Computed values

Ti4MoC5 in I4/m by DFT (r2SCAN) => near-Fermi-level density of states (DOS, window half-width ≈ 0.2 eV) 0.283 states/eV per atom
CuW2 in Fmmm, constrained to the W2Ag lattice by LDA (VWN) => near-Fermi-level density of states (DOS, window half-width ≈ 0.2 eV) 0.731 states/eV per atom, avg. Fermi velocity vF 4.638 10⁵ m/s
Heusler SnCo2Sc by DFT (r2SCAN) => near-Fermi-level density of states (DOS, window half-width ≈ 0.2 eV) 0.441 states/eV per atom, avg. Fermi velocity vF 4.163 10⁵ m/s, spin polarization ratio near the Fermi energy 22.16 %, maximum local spin moment 0.905 μB [experiment: ordered moment = 0.55 μB (for Co, magnetization at 5 K)]
Zr5TiSn2 in I4/mmm, +3% shear strain between [001] and [110] by DFT (r2SCAN) => near-Fermi-level density of states (DOS, window half-width ≈ 0.2 eV) 1.122 states/eV per atom, E(ε) − E(0) 4.876 meV/atom, stress in shear 2.385 GPa
Z-phase TaCrN in P4/nmm by optB88-vdW => near-Fermi-level density of states (DOS, window half-width ≈ 0.2 eV) 0.362 states/eV per atom
NbSiC2 in Pmc21 by hybrid DFT (HSE06) => near-Fermi-level density of states (DOS, window half-width ≈ 0.2 eV) 0.297 states/eV per atom
Al2La4O in I4/mmm, constrained to the La4In2O lattice by DFT (r2SCAN) => near-Fermi-level density of states (DOS, window half-width ≈ 0.2 eV) 0.627 states/eV per atom, VRH shear modulus G 25.37 GPa, modulus of elasticity (Hill average) 64.46 GPa, elastic stiffness coefficient c11 99.87 GPa, elastic stiffness coefficient c12 31.67 GPa, elastic stiffness coefficient c13 27.20 GPa
CoW in P4/mmm by PBEsol+SOC => near-Fermi-level density of states (DOS, window half-width ≈ 0.2 eV) 0.642 states/eV per atom
TiPd2 in I4/mmm by DFT (LDA) => near-Fermi-level density of states (DOS, window half-width ≈ 0.2 eV) 0.684 states/eV per atom, avg. Fermi velocity vF 3.257 10⁵ m/s
Zr2CO in R-3m, P = 4 GPa by DFT (PBEsol) => near-Fermi-level density of states (DOS, window half-width ≈ 0.2 eV) 0.293 states/eV per atom, avg. Fermi velocity vF 6.846 10⁵ m/s, direction-averaged Drude plasma frequency 6.157 eV, intraband plasma frequency ωp (E ∥ ab) 6.951 eV, Drude plasma frequency for light polarized along c 4.133 eV, orientation-averaged ρλ product 10.94 10⁻¹⁶ Ω m²
PtTa5 in C2/m, (100) in-plane biaxial strain of +1.5% by optB88-vdW => near-Fermi-level density of states (DOS, window half-width ≈ 0.2 eV) 0.708 states/eV per atom, E(ε) − E(0) 6.991 meV/atom, avg. in-plane stress (+ = tension) 3.942 GPa
Rb2N2F in C2/m by DFT (PBEsol) => near-Fermi-level density of states (DOS, window half-width ≈ 0.2 eV) 0.477 states/eV per atom
AuAsS2 in Cm, constrained to the AuPS2 lattice by rev-vdW-DF2 => near-Fermi-level density of states (DOS, window half-width ≈ 0.2 eV) 0.160 states/eV per atom, avg. Fermi velocity vF 3.123 10⁵ m/s
CuTa2 in I4/mmm, constrained to the Ta2Pt lattice by hybrid DFT (HSE06) => near-Fermi-level density of states (DOS, window half-width ≈ 0.2 eV) 0.757 states/eV per atom, avg. Fermi velocity vF 4.899 10⁵ m/s
GaTi2P in Cmcm by DFT (r2SCAN) => near-Fermi-level density of states (DOS, window half-width ≈ 0.2 eV) 0.523 states/eV per atom
NiVGe in P-6m2, [0001], [1-100] shear strain component = +1.5% by DFT (LDA) => near-Fermi-level density of states (DOS, window half-width ≈ 0.2 eV) 1.051 states/eV per atom, avg. Fermi velocity vF 1.837 10⁵ m/s
InSn2AgTe4 in P2/m, (100) in-plane biaxial strain of -1.5% by rMS-RPBEl => near-Fermi-level density of states (DOS, window half-width ≈ 0.2 eV) 0.407 states/eV per atom
Ta4CP in C2/m by DFT (r2SCAN) => near-Fermi-level density of states (DOS, window half-width ≈ 0.2 eV) 0.392 states/eV per atom
InPd2U2(100) in P4/mbm, 11.2 Å thick by SOGGA => near-Fermi-level density of states (DOS, window half-width ≈ 0.2 eV) 2.820 states/eV per atom, spin polarization ratio near the Fermi energy 73.13 %, maximum local spin moment 2.572 μB
Nb3Ta2Ti in P4/mmm, under uniaxial strain of +3% in the [110] direction by OFR2 => near-Fermi-level density of states (DOS, window half-width ≈ 0.2 eV) 1.645 states/eV per atom, E(ε) − E(0) 4.527 meV/atom, uniaxial stress (tension positive) 2.791 GPa
RuWV2 in Fm-3m, P = 3 GPa by SG4 => near-Fermi-level density of states (DOS, window half-width ≈ 0.2 eV) 0.558 states/eV per atom, avg. Fermi velocity vF 3.361 10⁵ m/s
Sn2Ag3 in C2/m by hybrid DFT (HSE06) => near-Fermi-level density of states (DOS, window half-width ≈ 0.2 eV) 0.314 states/eV per atom
VPt in P4/mmm, +2% uniaxial strain along [001] by TPSS => near-Fermi-level density of states (DOS, window half-width ≈ 0.2 eV) 0.695 states/eV per atom, avg. Fermi velocity vF 4.687 10⁵ m/s
Ga3Y(111) in Pm-3m, 12.2 Å thick by DFT (r2SCAN) => near-Fermi-level density of states (DOS, window half-width ≈ 0.2 eV) 0.333 states/eV per atom
PtCo2 in Fd-3m, spins up-up-down-down by DFT (r2SCAN) => near-Fermi-level density of states (DOS, window half-width ≈ 0.2 eV) 0.942 states/eV per atom, maximum local spin moment 1.886 μB
GaVTa in Imma, +1% biaxial (100) strain at constant perpendicular cell length by DFT (r2SCAN) => near-Fermi-level density of states (DOS, window half-width ≈ 0.2 eV) 0.689 states/eV per atom, E(ε) − E(0) 4.263 meV/atom, avg. in-plane stress (+ = tension) 4.402 GPa
Pt2YB2 in Fddd by v2-sregTM => near-Fermi-level density of states (DOS, window half-width ≈ 0.2 eV) 0.408 states/eV per atom
WAs in Pnma, (001) in-plane biaxial strain of +2% by DFT (PBEsol) => near-Fermi-level density of states (DOS, window half-width ≈ 0.2 eV) 0.456 states/eV per atom, E(ε) − E(0) 9.366 meV/atom, avg. in-plane stress (+ = tension) 4.521 GPa
AgAuSc, (110) thin film, ~7 Å thick by AM05 => near-Fermi-level density of states (DOS, window half-width ≈ 0.2 eV) 0.722 states/eV per atom
Lu4SnC2Bi in P-6m2 by AM05 => near-Fermi-level density of states (DOS, window half-width ≈ 0.2 eV) 0.350 states/eV per atom
GaCu2LaGe(100) in P4/nmm, 4.2 Å thick by r2SCAN+SOC => near-Fermi-level density of states (DOS, window half-width ≈ 0.2 eV) 0.875 states/eV per atom
W2MoSe3Te3 in P3m1 by DFT (r2SCAN) => near-Fermi-level density of states (DOS, window half-width ≈ 0.2 eV) 0.338 states/eV per atom